DFT results

Zr$_2$SiSe (Cmcm)
functional: r2SCAN
density: 6.31 g/cm³
energy above competing phases: 42 meV/atom
cohesive energy: 5.87 eV/atom
states at Fermi level: 0.44 per eV per atom

Y$_3$ZrO (Pm$\bar{3}$m), (211)-oriented surface
functional: r2SCAN
surface energy: 1.3 J/m2

wurtzite zinc telluride (P6$_3$mc)
functional: evGW0@r2SCAN
calculated band gap: 2.6 eV
measured: ZnTe (P63mc): band gap 2.3 eV (nanostructure, micro-photoluminescence of single nanowires at room temperature)

ordered Sc$_{0.75}$In$_{0.25}$N (Pm$\bar{3}$m)
functional: HSE06
calculated smallest direct gap: 1.793 eV

Mn$_5$Ga$_6$ (Immm)
functional: PBEsol+DMFT
largest lasting moment of a d shell in the paramagnet: 2.686 μB
largest instantaneous moment of a d shell: 3.052 μB

Dy$_3$GaO$_6$ (Cmc2$_1$)
functional: r2SCAN
remark: 4f levels left out
energy above hull: 0.0 meV/atom
density: 8.23 g/cm³

Mn3Sb4(N2H4)2(OH)2S8 (P-1)
functional: r2SCAN+rVV10
elastic constant (C24): -1.4 GPa
elastic constant (C25): -1.3 GPa
elastic constant (C26): 2.6 GPa
elastic constant (C34): 2.8 GPa
elastic constant (C35): -5.0 GPa
elastic constant (C36): 2.7 GPa

PtRhO$_2$ (R$\bar{3}$m)
functional: r2SCAN
calculated band gap with spin-orbit coupling: 0.00 eV